Calculated properties

crystal, space group, system, theory, remark, result, experimental value
NbRb2Br2I4, C2/m, +0.5% uniaxial strain parallel to [100], vdW-DF3-opt1, -, density of states within about 0.2 eV of the Fermi energy 1.098 states/eV per atom, -
PbMo3Nb3Ge, R3, +3% uniaxial strain parallel to [0001], r²SCAN+SOC, -, density of states within about 0.2 eV of the Fermi energy 0.424 states/eV per atom, -
MnMo2Re, F-43m, -, r²SCAN, not the ground state; doubtful, density of states within about 0.2 eV of the Fermi energy 0.522 states/eV per atom; average Fermi velocity 2.858 10⁵ m/s; spin polarisation in the vicinity of the Fermi level 35.47 %; highest spin moment of any atom 3.224 μB, -
KFeAs, P4/nmm, -, LDA, -, density of states within about 0.2 eV of the Fermi energy 0.837 states/eV per atom; highest spin moment of any atom 0.000 μB, -
SnNiAuIn, P3m1, -, HSE, -, density of states within about 0.2 eV of the Fermi energy 0.392 states/eV per atom; average Fermi velocity 9.812 10⁵ m/s; G_VRH 32.49 GPa; Young's modulus (Voigt–Reuss–Hill average) 88.05 GPa; elastic constant C11 129.2 GPa; elastic constant C12 85.70 GPa, -
γ''-NbNi3, I4/mmm, -, WC, -, density of states within about 0.2 eV of the Fermi energy 0.421 states/eV per atom; average Fermi velocity 4.008 10⁵ m/s, -
NiAs-type VS, -, under an applied pressure of 7.5 GPa, HSE, -, density of states within about 0.2 eV of the Fermi energy 0.542 states/eV per atom; average Fermi velocity 5.409 10⁵ m/s, -
Cu7Si, Fm-3m, -1% uniaxial strain parallel to [110], PBEsol+D3(BJ), -, density of states within about 0.2 eV of the Fermi energy 0.272 states/eV per atom, -
AlZn3Ni4, I4/mmm, using the Pt4Zn3Al cell parameters, WC, -, density of states within about 0.2 eV of the Fermi energy 0.477 states/eV per atom, -
(001) Sn2Au2CuAg surface, Immm, t_film = 20.3 Å, r²SCAN, doubtful, density of states within about 0.2 eV of the Fermi energy 0.406 states/eV per atom, -
CdCuAgSc, F-43m, using the ScAgCuIn cell parameters, LDA (VWN), -, density of states within about 0.2 eV of the Fermi energy 0.652 states/eV per atom; average Fermi velocity 4.964 10⁵ m/s, -
hexagonal CoMnGe, P6_3/mmc, -, HSEsol, -, density of states within about 0.2 eV of the Fermi energy 0.247 states/eV per atom; spin polarisation in the vicinity of the Fermi level -16.72 %; highest spin moment of any atom 3.886 μB, "ordered moment = 2.4 μB (hexagonal Ni2In-type, for Mn, NMR)"
ZnPtRhTa, I-4m2, -, optB86b-vdW, -, density of states within about 0.2 eV of the Fermi energy 0.363 states/eV per atom; average Fermi velocity 3.086 10⁵ m/s, -
Sn2AgNi, P2_1/m, -, HSE12, -, density of states within about 0.2 eV of the Fermi energy 0.276 states/eV per atom, -
Au2ZrSr, P4/mmm, -, LDA, -, density of states within about 0.2 eV of the Fermi energy 0.918 states/eV per atom; average Fermi velocity 3.465 10⁵ m/s, -
(11-20) Al4CuAg2Ir surface, P3m1, t_film = 6.3 Å, GGA-PBEsol, "doubtful: the cells may differ in a second way, such as a distortion that only some of them made, so their differences needn't come from the stated change", density of states within about 0.2 eV of the Fermi energy 0.477 states/eV per atom, -
CoCr2B2, Immm, -, r²SCAN, -, density of states within about 0.2 eV of the Fermi energy 0.689 states/eV per atom, -
AlHf2, P6_3/mmc, -, LAK, -, density of states within about 0.2 eV of the Fermi energy 0.768 states/eV per atom, -
Cu5Mo, Cmmm, using the MoIr5 cell parameters, GGA-PBEsol, -, density of states within about 0.2 eV of the Fermi energy 1.111 states/eV per atom, -
Al4Co5Ta, P4/mmm, under an applied pressure of 6 GPa, r²SCAN, -, density of states within about 0.2 eV of the Fermi energy 0.330 states/eV per atom, -
PtAl, P4/mmm, -, HSE, -, density of states within about 0.2 eV of the Fermi energy 0.280 states/eV per atom, -
Hg4CdSe2Te3, C2/m, under an applied pressure of 1.5 GPa, LDA, -, density of states within about 0.2 eV of the Fermi energy 0.486 states/eV per atom, -
SnGe3, R3m, +1% isotropic strain within the (0001) plane, r²SCAN, -, "density of states within about 0.2 eV of the Fermi energy 0.046 states/eV per atom; energy difference ΔE with respect to the unstrained lattice 1.915 meV per atom; average in-plane normal stress (+ tensile, − compressive) 1.367 GPa", -
(100) GaSc5Te4 surface, I4/m, t_film = 9.1 Å, GGA-PBEsol, -, density of states within about 0.2 eV of the Fermi energy 0.683 states/eV per atom, -